First-principles data

DFT (r2SCAN) predicts that ordered KIn0.5Al0.5F4 in P1 has an εs of 6.

DFT (PBEsol) predicts that CoCrTe in F-43m has a max. atomic moment of 2.75 μB, a net magnetization of 0.73 T, an abs(P(EF)) of 100 % and a min(E_non-FM) − EFM of 139 meV per magnetic atom.

r2SCAN+rVV10 gives a sheet of PtSSe (two layers, turned 180°, Se over Se) a binding energy per unit area between the two layers of 0.326 J/m2.

r2SCAN+U gives Y2MnO4 in I4/mmm a max. atomic moment of 3.88 μB, a net magnetization of 0.00 T and a min(E_non-FM) − EFM of -49 meV per magnetic atom.

optB86b-vdW predicts that ordered TeI0.75Cl0.25 in Pm has a formation energy from the elements of -0.2 eV/atom.

In experiments on LiCl (Fm-3m), the shear modulus is 19.23 GPa (rock salt, 295 K, Hill average of single-crystal constants, ultrasonic pulse), the Young's modulus is 47.97 GPa (NaCl structure, polycrystal, 298 K, Voigt-Reuss-Hill average of single-crystal constants, from single-crystal elastic constants), the C11 is 49.4 GPa (300 K), the C12 is 23.1 GPa (single crystal, 295 K) and the C44 is 24.95 GPa (single crystal, 295 K). DFT (PBEsol) gives B1 LiCl a shear modulus (VRH average) of 23.88 GPa, a VRH-averaged elastic modulus E of 58.48 GPa, a second-order elastic constant C11 of 64.08 GPa, a second-order elastic constant C12 of 21.01 GPa, a second-order elastic constant C44 of 25.59 GPa and a max. Γ phonon freq. (computed cell) of 247.7 cm-1.

DFT (r2SCAN) predicts that AgCa2YS4 in P2/m has a density of 3.78 g cm⁻³, a decomposition energy ΔEd (compound minus competing phases) of 47 meV/atom and a cohesive energy per atom of 4.84 eV/atom.

DFT-LDA predicts that ThCr2Si2-type LaCo2Si2 has a density of states within about 0.2 eV of the Fermi energy of 0.721 states/eV per atom.